With DFT (r2SCAN), we obtain for MgPt$_2$In (Pmm2, orthorhombic) a heat of formation of -0.7 eV/atom.
Calculations on K3Pa2PuTe6 (C2/m) with r²SCAN+rVV10 yield an energy above the ground-state hull of 10 meV atom⁻¹, a cohesive energy (E$_{coh}$) of 4.19 eV/atom, a ρ$_{calc}$ of 6.12 g cm⁻³ and a formation energy with SOC of -1.240 eV/atom.
With r²SCAN+rVV10, we obtain for diantimony tritelluride (P$\bar{3}$m1, trigonal) (at 300 K) a median group speed of heat-carrying modes in the direction of poorest heat conduction of 1.0 km/s and a median lifetime of heat-carrying phonons along the direction of lowest thermal conductivity of 49 ps.
Calculations on BaMn$_2$(P$_2$O$_7$)$_2$ (P$\bar{1}$, triclinic) with r²SCAN+U yield an electron density-of-states effective mass of 3.9 m0, an effective conduction band density of states (300 K) of 2e+20 cm⁻³, a separation between the lowest conduction band and the next one of the same spin of 2.32 eV, a hole eff. mass of 8.5 m0, a hole DOS mass m$_{dh}$ of 6.9 m0 and a N$_v$ at 300 K of 4.6e+20 cm⁻³.
With r²SCAN+rVV10, we obtain for NaMgAlIrO$_6$ (P312, trigonal) a ρ$_{calc}$ of 4.85 g cm⁻³ and a cohesive energy (E$_{coh}$) of 5.08 eV/atom.
With hybrid DFT (HSE06), we obtain for the (001) surface of MgAl$_4$O$_7$ (C2/c, monoclinic) (top layer O, then 2 O, from the bulk band edges) a surface ionization potential of 9.2 eV.
With r²SCAN with HSE06 band edges, we obtain for a S vacancy in SrYAgS$_3$ (Pnma, orthorhombic) (site 4c at 0.12 0.25 0.87) (remark: further charges may be stable) a charge-state transition level (2+/0) referenced to the VBM of 0.66 eV and a charge-state transition level (2+/0) under the CBM of 1.72 eV.
Calculations on nordenskiöldine (CaSn(BO$_3$)$_2$) (at 300 K) with DFT (r2SCAN) yield an a-axis κ$_{ph}$ within one 100 nm crystallite of 8.2 W/mK, a lattice contribution to the thermal conductivity along b within one grain of size 100 nm of 8.2 W/mK and a κ$_L$ ∥ c (within one 100 nm grain) of 4.2 W/mK.
With hybrid DFT (HSE06), we obtain for Ag2ZnSnTe4 (I-4) a N$_v$*K* (electrons, HSE06) of 0.9, a smallest principal electron effective mass (HSE06) of 0.09 m0, a HSE06 electron effective mass along the heaviest direction of 0.10 m0, a minimum vertical separation between the two lowest conduction bands near the CBM (HSE06) of 1.54 eV, an assured n-type complexity factor calculated with the HSE06 hybrid functional of 0.9 and an assured HSE06 electron DOS effective mass of 0.09 m0.
Calculations on ZrCoGe$_2$ (P4/nmm, tetragonal) with DFT (r2SCAN) yield a resistivity–mean free path product along the worst axis of 24.7 ×10⁻¹⁶ Ω m².
With r²SCAN+rVV10 shifted to the HSE06 gap, we obtain for Pb$_2$LaUS$_6$ (R3, rhombohedral) a RI at 589 nm (polarization ⊥ c) of 3.02 and a refractive index n in the crystallographic c direction at λ = 589 nm of 2.89.
Calculations on Ti$_5$Si$_3$C (P6$_3$/mcm, hexagonal) with DFT (r2SCAN) yield an interband ε$_2$ averaged over 800–2500 nm of 27.
With DFT (r2SCAN), we obtain for MgSi (P21/m) a single-crystal elastic constant C11 of 131 GPa, a single-crystal elastic constant C12 of 42.3 GPa, a single-crystal elastic constant C13 of 45.1 GPa, a single-crystal elastic constant C22 of 147 GPa, a single-crystal elastic constant C23 of 25.4 GPa and a single-crystal elastic constant C33 of 96.7 GPa.
Calculations on orthorhombic LaTiO3 (Pnma) (u: 7.0, double counting: following, bands: r2scan, kelvin: 600, wavelength: 633) with r²SCAN+DMFT at 600 K with U = 7 eV and no U on the anions (remark: as a metal, which may be false) yield a band gap in the paramagnetic state (DMFT optics) of 0.0 eV, a DMFT reflectance at 633 nm of 13 %, an optical absorption coefficient α at λ = 633 nm (DMFT) of 10.0 per μm, a conductivity spectral weight from 0 to 0.5 eV in DMFT, normalised to its band-theory value of 33 %, a solar absorptivity of the planar metal surface from dynamical mean-field theory of 83 % and a T$_{vis}$ of a 10 nm metal film from DMFT of 82 %. As measured, LaTiO3 (Pnma) has a band gap of 0.1 eV (300 K, optical conductivity).
With optB88-vdW, we obtain for CN (Pnnm, orthorhombic) (+0.5% uniaxial strain along [010]) a lowest ω$_{opt}$(Γ) (< 0 if imaginary) of 294.1 cm-1.
With DFT (r2SCAN), we obtain for Mn$_2$Zn$_6$Ga (Fmmm, orthorhombic) a heat of formation of -0.1 eV/atom.
With hybrid DFT (HSE06), we obtain for Na$_4$V$_2$(PO$_4$)$_3$ (Cc, monoclinic) a calculated smallest direct band-gap energy E$_g$,dir of 0.08 eV.
Calculations on Gd$_9$Ti$_6$NbO$_{28}$ (Pm, monoclinic) with DFT (r2SCAN) (remark: the magnetic order is undecided) yield a max. atomic moment of 6.86 Bohr magnetons, a saturation magnetisation μ_0M_s of 0.15 T and an energy advantage of parallel spin alignment over the best alternative arrangement of -3 meV per magnetic atom.
With r²SCAN with HSE06 band edges, we obtain for vanadium substituting for Mg in calcium magnesium tungstate (P2$_1$/c, monoclinic) (remark: further charges may be stable) a number of singly occupied orbitals in the +3 charge state of 0.00, a number of singly occupied orbitals in the +2 charge state of 1, a number of singly occupied orbitals in the +1 charge state of 2 and a number of singly occupied orbitals in the 0 charge state of 3.
With r²SCAN+SOC, we obtain for the (010) surface of Ca$_3$Zn$_2$As$_4$ (C2/m, monoclinic) (6.2 Å film) (remark: doubtful: it includes the strain energy of another functional's geometry) a specific surface energy of 0.9 J/m².
Calculations on CuAl2-type iron digermanide with DFT (r2SCAN) (remark: not an altermagnet) yield a current spin polarization along the optimal direction of 0.00 %, a maximum altermagnetic splitting ΔE$_{max}$ of 0.00 eV and an average AM spin splitting of 0.000 eV.
With DFT (r2SCAN), we obtain for Rh$_2$Cu$_5$ (C2/c, monoclinic) a partial DOS of Rh 4d states at E$_F$ per eV and Rh atom of 1.90 and a partial DOS of Cu 3d states at E$_F$ per eV and Cu atom of 0.28.
Calculations on the (111) surface of ScCu4Al (F-43m) with RPBE yield a carbon adsorption energy calculated with the RPBE functional of 2.66 eV.
Calculations on ScCu$_4$Si$_2$ (R$\bar{3}$m, rhombohedral) with DFT (r2SCAN) yield a reflectance dip wavelength of 520 nm and a R$_{min}$ at the reflectivity dip of 31 %.